formula & space group & system & method & remark & result & expt. \\
\hline
GdCuAl & P-62m & - & r2SCAN & - & bulk modulus 85 GPa & - \\
CuAu-I ordered As$_{2}$GaIn & P$\bar{4}$m2 & - & HSE06 & - & calculated band gap 0.7 eV & Ga0.5In0.5As (alloy, F-43m): band gap 0.72 eV (polycrystal, 300 K, direct, n = 5e16 to 2.5e18 cm-3, photoconductivity) \\
orthorhombic Al$_{5}$BaCu$_{2}$ & Immm & - & r2SCAN & - & absorption of a small sphere in water (400 to 700 nm) 9.7 μm²/μm³; absorption of a small sphere in water (700 to 1350 nm) 4.5 μm²/μm³ & - \\
orthorhombic AgAu$_{6}$Mg$_{5}$ & Immm & - & r2SCAN & - & states at the Fermi level 0.26 per eV per atom & - \\
V4AuC2Sb & P-6m2 & - & r2SCAN & - & formation energy -0.4 eV per atom & - \\
Y2Zr2O7 & C2/m & (010) surface, 4.7 Å film & PBEsol & - & surface energy 1.3 J/m² & - \\
rhombohedral SSeZn$_{2}$ & R3m & mobile electrons & r2SCAN+SOC & - & Seebeck coefficient at 600 K (doping 1e+18 per cm³) -357 μV/K; Seebeck coefficient at 600 K (doping 1e+19 per cm³) -173 μV/K; Seebeck coefficient at 600 K (doping 1e+20 per cm³) -54 μV/K & - \\
triclinic Ag$_{7}$Al$_{2}$Zn$_{3}$ & P$\bar{1}$ & - & r2SCAN & - & plasma frequency 6.18 eV; rms Fermi velocity 10.0 ×10⁵ m/s; resistivity times mean free path 13.6 ×10⁻¹⁶ Ω m²; lowest plasma frequency 5.46 eV; highest plasma frequency 6.99 eV; resistivity times mean free path along best axis 10.9 ×10⁻¹⁶ Ω m² & - \\
cubic BCRh$_{6}$Sm$_{2}$ & Fm$\bar{3}$m & - & MACE-MPA-0 (machine-learned potential) & - & volume 15 Å³ per atom & - \\
tetragonal LiMnRbSe$_{2}$ & I$\bar{4}$m2 & - & r2SCAN+rVV10 & - & field gradient's asymmetry (Mn) 0.00; quadrupole coupling size (Mn) 13.5 MHz; highest NQR line (Mn) 4.06 MHz; field gradient Vzz (Se) 6.84 ×10²¹ V/m²; field gradient's asymmetry (Se) 0.72 & - \\
hexagonal F$_{6}$InThTl & P$\bar{6}$ & - & PBEsol & - & formation energy -3.0 eV per atom & - \\
CsCl-type AuZn & - & - & r2SCAN & - & shear modulus 22.8 GPa; Young's modulus 64.7 GPa; Poisson ratio 0.42; density 14 g/cm³; hydrostatic bulk modulus 137 GPa; universal anisotropy index 9.7 & bulk modulus 131.5 GPa (single crystal, from measured elastic constants) \\
tetragonal F$_{4}$NaTl & P4/mmm & - & r2SCAN shifted to the HSE06 gap & - & refractive index at long wavelengths 1.61; electronic permittivity 2.61; refractive index at 589 nm 1.64; birefringence at long wavelengths 0.023; birefringence at 589 nm 0.026; Abbe number 32 & - \\
monoclinic CdC$_{6}$H$_{9}$N$_{9}$·3H$_{2}$O(001) surface & Cc & - & r2SCAN+rVV10 & - & surface energy 0.2 J/m² & - \\
tetragonal Ag$_{2}$GaSiSr & I4mm & - & r2SCAN & without LO-TO splitting & highest zone-center phonon frequency 293 cm⁻¹ & - \\
orthorhombic O$_{20}$Sn$_{3}$Ti$_{7}$ & Cmmm & titanium-site yttrium & r2SCAN, against HSE06's band edges & - & defect's acceptor level, above the valence-band top 0.20 eV; defect's deepest level, from the nearer band edge 0.20 eV & - \\